DFT results

r2SCAN+D4 gives SiH2S (C2/m, no. 12) a volumetric mass density of 1.69 g/cm³ and an E_hull (compound itself excluded from the hull) of 23 meV/atom. GGA-PBE gives WO2Cl2 (Pnma) a formation energy from the elements of -1.65 eV atom⁻¹. When WO2Cl2 (Immm) is measured, the formation enthalpy is -780.3 kJ/mol, or -1.617 eV/atom (298.15 K). Tersoff (force field) gives ZnO (F-43m, no. 216) (under biaxial strain of +1.2% in the (001) plane) a softest optical mode frequency at q = 0 (negative if unstable) of 576.7 1/cm. PW91 gives blue gold (In2Au) (under biaxial strain of -2% in the (001) plane) a density of electronic states g(E) within roughly 0.2 eV on either side of the Fermi level of 0.334 states/eV per atom and a ⟨vF⟩ of 11.71 10⁵ m/s. GGA-PBEsol gives AgI (Fm-3m, no. 225) a formation energy from the elements of -0.30 eV atom⁻¹. Experiment gives AgI (phase not stated) a formation enthalpy of -61.84 kJ/mol, or -0.3205 eV/atom (298 K). HSE06@PBE gives zinc-blende AlAs (F-43m) (-2% biaxial strain in the (001) plane) a computed min. direct gap of 2.903 eV. Measurements on unstrained AlAs (zincblende, F-43m) find a smallest direct gap of 2.95 eV (300 K). r2SCAN+rVV10 gives KP8 (P1, no. 1) a mean refractive index change per unit pressure of 139.05 10⁻³ per GPa, a max. stress optical coefficient (SOC) of 166.62 per TPa, a max. AOFM for longitudinal acoustic waves of 506.4 10⁻¹⁵ s³/kg and a highest value of the Brillouin figure n⁷p²/(ρv) of 8758.4 10⁻⁹ m² s/kg. DD-r2SCANH with spin-orbit coupling gives CaLa4Si3O13 (P63) a computed VBM–CBM gap of 7.86 eV. r2SCAN+D4 predicts that Li5H5O2 (I4/mmm, no. 139) has a volumetric mass density of 1.27 g/cm³ and an E_hull (compound itself excluded from the hull) of 53 meV/atom. r2SCAN meta-GGA gives Zr2TlC (P63/mmc) a ħω_p (r²SCAN) of 3.88 eV, a r2SCAN square-wire resistivity ρ (w = 8 nm, T = 300 K) of 22.3 μΩ cm, a ρph(77 K) from Ziman's formula with r2SCAN of 2.15 μΩ cm, a temperature coefficient of the phonon-limited resistivity at 300 K in r2SCAN of 0.39 % per K, a Drude mean free time of electrons at 300 K from the r2SCAN functional of 21.5 fs and a maximum-to-minimum directional resistivity ratio from the r²SCAN functional of 6.27. HSE06 hybrid DFT predicts that Cd3Tl2PoTe3 (P21/m, no. 11) has a computed minimum direct band gap of 1.12 eV. vdW-DF3-opt2 predicts that β-HgI2 has a volume of 38.6 Å^3/atom. Experiment gives it a volume of 40.75 Å³/atom (diffraction). GGA-PBE predicts that Al2PAs (P3m1) (+3.6% biaxial strain in the (0001) plane) (remark: doubtful) has a static k value of 11.6. HSE06 hybrid DFT gives Ti2BiNaO6 (R-3, no. 148) a computed VBM–CBM gap of 4.18 eV. When Bi0.5Na0.5TiO3 (rhombohedral perovskite, R3c) is measured, the band gap is 3.3 eV. r2SCAN meta-GGA gives PbCuHo (P63mc, no. 186) a volumetric mass density of 10.98 g/cm³, an E_hull (compound itself excluded from the hull) of 28 meV/atom and a total density of states (TDOS) at EF of 0.12 per eV per atom. optB88-vdW predicts that AuCu3-type ScIn3 (Pm-3m) has a density of electronic states g(E) within roughly 0.2 eV on either side of the Fermi level of 0.490 states/eV per atom. PBEsol+DMFT at 600 K with a fixed double counting, paramagnetic gives RuFeO4 (I41md, no. 109) (double counting: fixed, kelvin: 600) a paramagnetic DMFT band gap of 0.0 eV, a largest persistent on-site moment along one axis in the paramagnetic DMFT solution of 3.6 Bohr magnetons and a max. local √⟨m_z²⟩ (DMFT) of 3.73 Bohr magnetons. r2SCAN+U gives Mn2K3Sb3O12 (P1, no. 1) a volumetric mass density of 4.25 g/cm³ and an E_hull (compound itself excluded from the hull) of 46 meV/atom. r2SCAN+rVV10 predicts that Rb3CsF4 (Pm-3m, no. 221) has a magnetic moment of 0.00 μB/atom. SevenNet-0 (machine-learned potential) gives TaMoC2 (P-3m1) (remark: without LO-TO splitting) a highest phonon wavenumber at q = 0 (without LO–TO splitting) of 630 1/cm. r2SCAN+rVV10 gives CaMgSiO4 (I-4) a volume of 12.3 Å^3/atom. As measured, CaMgSiO4 (Pnma) has a volume of 12.20 Å³/atom (diffraction). DFT-LDA predicts that AlB2-type NbB2 (P6/mmm, no. 191) (+2% uniaxial strain parallel to [11-20]) has a density of electronic states g(E) within roughly 0.2 eV on either side of the Fermi level of 0.330 states/eV per atom and a ⟨vF⟩ of 8.191 10⁵ m/s. r2SCAN+rVV10 predicts that Y2Cl3 (C2/m, no. 12) has a magnetic moment of 0.00 μB/atom. r2SCAN+U predicts that VNi2LiO4 (Cmmm, no. 65) has a magnetic moment of 0.25 μB/atom.